1. Rh2Mo3O12 (C2/c): r2SCAN+U bulk modulus B0 35 GPa
2. AuCu3-type ThSn3 (Pm-3m): DFT-r2SCAN bulk modulus B0 74 GPa
3. fluorite CaF₂: AFQMC bulk modulus B0 89 GPa [lab value: bulk modulus = 82 GPa]
4. La4Pd2Sn5 (C2/m): DFT-r2SCAN bulk modulus B0 68 GPa
5. C₂₄H₂₂Na₂O₁₂P₄ (P-1): r2SCAN+rVV10 bulk modulus B0 28 GPa
6. Bi2Mn2O3S2 (I-4m2): r2SCAN+rVV10 bulk modulus B0 77 GPa
7. Ba₂F₂Sb₃Sr₄ (I4/mmm): r2SCAN+rVV10 bulk modulus B0 40 GPa
8. TaTe3Se (Ama2): DFT-r2SCAN bulk modulus B0 40 GPa
9. Mg3Sb2 (C2/m): r2SCAN+rVV10 bulk modulus B0 42 GPa [lab value: Mg3Sb2 (P-3m1): bulk modulus = 36.4 GPa (resonant ultrasound spectroscopy)]
10. BaCuMgSe₃ (Cmcm): DFT-r2SCAN bulk modulus B0 46 GPa
11. CoNi₃Te₈ (R-3): DFT-PBEsol bulk modulus B0 97 GPa
12. Ba₄Se₃Te (I4/mmm): vdW-DF-C09 bulk modulus B0 40 GPa